DFT results

When Se4 Ti2 Zr1 (C2/m) is calculated with r2SCAN with spin–orbit coupling, the magnetization due to electron spin is 0.14 T. When Co3 Ni3 Si2 (R3m) is calculated with r2SCAN with spin–orbit coupling, the magnetization due to electron spin is 0.76 T. We ran r2SCAN with spin–orbit coupling on Ba1 Cr1 F1 Se2 (P2_1/m) and found that its magnetization due to electron spin is 0.30 T. When B1 Co3 (I-4) is calculated with r2SCAN with spin–orbit coupling, the magnetization due to electron spin is 1.43 T. Experiment gives B1 Co3 (Pnma) a net moment of 0.825 μB/atom (at a low temperature, on a bulk sample). We ran r2SCAN with spin–orbit coupling on YNb2Pd9 (P4/mmm) and found that its magnetization due to electron spin is 0.07 T. We ran r2SCAN with spin–orbit coupling on Fe1 Hf1 Ni1 Zr1 (F-43m) and found that its magnetization due to electron spin is 0.23 T. When B2 Fe1 V2 (Immm) is calculated with r2SCAN with spin–orbit coupling, the magnetization due to electron spin is 0.49 T. We ran r2SCAN with spin–orbit coupling on Al2 Fe1 Mg1 Rh4 (P4/mmm) and found that its magnetization due to electron spin is 0.48 T.